According to r²SCAN with the gap of HSE06, with independent particles, Pb6TiO8 (P21, #4) has a k_film(248 nm) of 1.76 and a film refractive index at 248 nm of 2.70.
According to a dielectric-dependent hybrid+SOC, SrSnO3/CaHf0.75Ti0.25O3 on SrSnO3(001) has a valence band step from CaHf0.75Ti0.25O3 to SrSnO3 of -0.395 eV, a computed band gap Eg of SrSnO3 of 4.281 eV and a computed band gap Eg of CaHf0.75Ti0.25O3 of 4.912 eV.
At the r²SCAN level, Hf2Co3Ru (R-3m, #166) shows a magnitude of ms(Hf) with SOC of 0.22 μ_B, a magnitude of ms(Co) with SOC of 1.59 μ_B, a magnitude of ms(Ru) with SOC of 0.56 μ_B and a total spin moment (SOC included) of 4.30 μB per formula unit.
At the MS1 level, C6H12N2O8 (P-1, #2) (remark: doubtful: it includes the strain energy of another functional's geometry) shows a formation enthalpy of -0.7 eV/atom.
According to AM05, HfSnO4 (Cmmm, #65) ((001) biaxial strain, ε = -3%) has a computed E_gap of 2.6 eV.
At the r²SCAN+SOC level, barium tetrafluoridobromate(III) (I-4, #82) shows a spin splitting of the valence band of 8 meV and a CB spin splitting of 3 meV.
At the PBEsol level, LaScAl4 (F-43m, #216) shows a DOS within ~0.4 eV of EF of 0.612 states/eV per atom, a VRH shear modulus G of 44.04 GPa, a Young's modulus (Voigt–Reuss–Hill average) of 111.3 GPa, an elastic tensor component C11 of 141.4 GPa, an elastic tensor component C12 of 46.76 GPa and an elastic tensor component C44 of 41.97 GPa.
According to r²SCAN, Fe3Rh2Pd3 (Pmmm, #47) has a computed E_gap of 0.0 eV.
According to r²SCAN, TiFeSi (Pnma, #62) has a magnetic moment of 0.7 μB per atom.
According to HSE06, an In-site vacancy neighboring a Ga-on-Zn antisite (V_In–Ga_Zn) in indium gallium zinc oxide (P2/m, #10) (long-range-ordered alloy) (remark: Ga_Zn–v_In(0) can rearrange into a lower defect; Ga_Zn–v_In can rearrange into a lower defect) has a metastable charge-state transition level (0/-) referenced to the VBM of 0.73 eV and a metastable charge-state transition level (0/-) under the CBM of 2.25 eV.
At the r²SCAN level, MgZrAg2 (Fm-3m, #225) shows a ħω_p of 4.24 eV, a root-mean-square Fermi velocity of 5.59 ×10⁵ m/s and a resistivity–mean free path product (ρλ) of 16.0 ×10⁻¹⁶ Ω m².
According to r²SCAN, Ca7Ge3N2 (Cmmm, #65) has a DOS(EF) of 0.16 per eV per atom.
According to r²SCAN with HSE06 band edges, Sb at the Sn position (Sb_Sn) in Er3CuSnS7 (P63, #173) has an unpaired electron count at charge +1 of 0.00, an unpaired electron count at charge 0 of 1 and an unpaired electron count at charge -1 of 0.00.
According to r²SCAN+rVV10, InPS4 (P21/c, #14) has a computed minimum direct band gap of 2.16 eV. In the lab, InPS4 (I-4) shows a band gap of 3.44 eV.
According to r²SCAN with HSE06 band edges, Li at the Zn position (Li_Zn) in AgZn2AlS4 (I-42m, #121) (in the growth environment that most promotes this defect) has a defect formation energy ΔHD,q (q = +1, EF = EV) of 1.53 eV, a defect formation energy ΔHD,q (q = 0, EF = EV) of 0.74 eV and a defect formation energy ΔHD,q (q = -1, EF = EV) of 1.45 eV.
According to r²SCAN+SOC, BaSr5Te6 (C2/m, #12) has an intrinsic electrical conductivity divided by the relaxation time at 900 K of 0.00011 ×10¹⁸ per Ω m s.
According to r²SCAN+U and HSE06, Sr2WMoO6 (P21/c, #14) has a wavenumber of the most intense infrared band of 604 1/cm, an integrated IR intensity (strongest peak) of 2532 km/mol, an IR intensity summed over all modes of 11907 km/mol and a wavenumber of the highest-lying longitudinal polar phonon of 739 1/cm.
According to PBEsol, MgTaPd6 (P4/mmm, #123) has a V/N of 15 Å³/atom.
At the r²SCAN level, Fe2CoSi (P4/nmm, #129) shows a formation enthalpy of -0.3 eV/atom.
At the r²SCAN level, Ni2PtAl3 (P4/mmm) shows a Ni-site Vzz of -0.22 ×10²¹ V/m², an asymmetry parameter of the electric field gradient at Ni of 0.00, a size of the Ni NMR quadrupolar coupling CQ of 0.857 MHz and a position of the highest-frequency peak in the nickel NQR spectrum of 0.428 MHz.
According to r²SCAN, Rb3YBr6 (R-3, #148) (keeping the Rb3ScBr6 lattice) has a lowest Γ-point phonon frequency excluding acoustic modes (imaginary reported as negative) of 31.04 1/cm, an ε∞ (isotropic average) of 2.683, a long-wavelength refractive index n∞ averaged over polarisation directions of 1.638 and a double refraction (ne − no) of 0.006.
According to r²SCAN, LuNiSi2 (Cmcm, #63) has a (1/ρ)(dρ/dT) at 300 K of 0.38 % per K, a specific electrical resistance at 77 K of 2.4 μΩ cm, a lowest 8 nm nanowire resistivity among the three axes at 300 K of 27 μΩ cm, a current-weighted electron mean free path at 300 K of 8.6 nm, a τ_Drude (300 K) of 11 fs and an electronic heat conductivity λe at 300 K by the Wiedemann–Franz–Lorenz law of 42 W/(m·K).
At the r²SCAN+rVV10 level, SrZrAs2 (R-3m, #166) shows a formation enthalpy of -1.4 eV/atom.
At the PET-OMat-S (machine-learned potential) level, Mo2IrCu2Pt3 (Pmm2, #25) shows a formation enthalpy of -0.1 eV/atom.